DFT results

formula  symmetry  system  theory  result  experiment
orthorhombic LaRu₂P (lanthanum ruthenium phosphide)  Cmcm  -  DFT-r2SCAN  PDOS(EF) of lanthanum 5d orbitals per eV per atom of La 0.28; PDOS(EF) of lanthanum 4f orbitals per eV per atom of La 0.062; PDOS(EF) of ruthenium 4d orbitals per eV per atom of Ru 0.53; PDOS(EF) of phosphorus 3p orbitals per eV per atom of P 0.14  -
P42/nmc ZrO2(001) on Pm-3m ScF3(100)  -  -  r²SCAN+rVV10  work of separation 1.47 J m-2; shortest interatomic distance across the interface 2.08 angstrom; interface dipole potential step ΔV -1.35 eV  -
triclinic intermetallic ScPd₇Au₄  P1̄  -  DFT-r2SCAN  nearest-neighbour Sc–Pd distance 2.76 angstrom; nearest-neighbour Pd–Pd distance 2.78 angstrom; nearest-neighbour Pd–Au distance 2.79 angstrom  -
K2Ni2(SO4)3  P213  -  r²SCAN+U  Vzz at the S nucleus -0.72 ×10²¹ V/m²; sulfur electric field gradient (EFG) asymmetry parameter 0.79; size of the S NMR quadrupolar coupling CQ 1.21 MHz; highest-frequency S NQR line 0.668 MHz  -
ScHfInAl  P4mm  -  DFT-r2SCAN  maximum ρλ over the transport axes 25.8 ×10⁻¹⁶ Ω m²; spin polarization of the current 6 %  -
Ca(NH2SO3)2·4H2O  C2/c  -  r²SCAN with spin–orbit coupling  band gap Eg including spin-orbit coupling (r2SCAN) 5.61 eV  -
orthorhombic intermetallic ZrRhPdCu  Pmmm  -  DFT-r2SCAN  near-Fermi-level density of states (DOS, window half-width ≈ 0.2 eV) 0.206 states/eV per atom; average electron speed at the Fermi level 4.038 10⁵ m/s  -
trigonal potassium bismuth sulfide  P3̄m1  -  DFT (LDA)  formation energy from the elements -0.89 eV atom⁻¹  -
hexagonal Rh₂SbTe₂  P6₃/mmc  -  r²SCAN+rVV10  electron occupation of the 4d subshell per rhodium atom 8.4; mean energy of the filled rhodium 4d states measured from the Fermi level -2.82 eV; electron occupation of the 5s subshell per antimony atom 1.6; mean energy of the filled antimony 5s states measured from the Fermi level -10.07 eV; electron occupation of the 5p subshell per antimony atom 3.2; mean energy of the filled antimony 5p states measured from the Fermi level -4.00 eV  -
trigonal CuScS₂ (copper scandium sulfide)  P3m1  -  DFT-HSE06  calculated band gap Eg 1.86 eV  band gap 2.05 eV (powder, diffuse reflection spectroscopy)
rhombohedral ordered MgSe₀.₅Te₀.₅  R3̄m  -0.5% uniaxial deformation along [11̄00]  DFT-PBEsol  softest optical mode frequency at q = 0 (negative if unstable) 78.20 cm⁻¹; κ_lat ⊥ c at 300 K 2.666 W/m·K; κph ∥ c at 300 K 3.101 W/m·K  -
monoclinic La₃ScSb₄ (lanthanum scandium antimonide)  P2/c  -  r²SCAN+rVV10  formation energy from the elements -1.37 eV atom⁻¹  -
tetragonal ZrVF₆ (zirconium vanadium fluoride)  I4/mmm  -  r²SCANh  calculated band gap Eg 2.73 eV  -
La4Ni3Si  Pmm2  -  DFT-r2SCAN  nearest-neighbour Ni–Ni distance 2.38 angstrom; nearest-neighbour Ni–Si distance 2.38 angstrom; nearest-neighbour La–Ni distance 2.68 angstrom  -
Ba2Ag(PO4)2  C2/m  at 600 K  DFT-r2SCAN  median mean free path (MFP) of heat-conducting phonons 12 nm; median velocity of the phonons responsible for heat conduction 2.3 km/s; median τph (heat carriers) 4.8 ps  -
hexagonal NaFeH₃ (sodium iron hydride)  P6₃/mmc  Li dopant on a Fe site (LiFe), 1-in-6 replacement  DFT-HSE06  near-Fermi-level density of states (DOS, window half-width ≈ 0.4 eV) 0.147 states/eV per atom; spin polarization around the Fermi energy -100 %; net μ_spin per cell 9 μ_B; maximum local spin moment 3.442 μ_B  -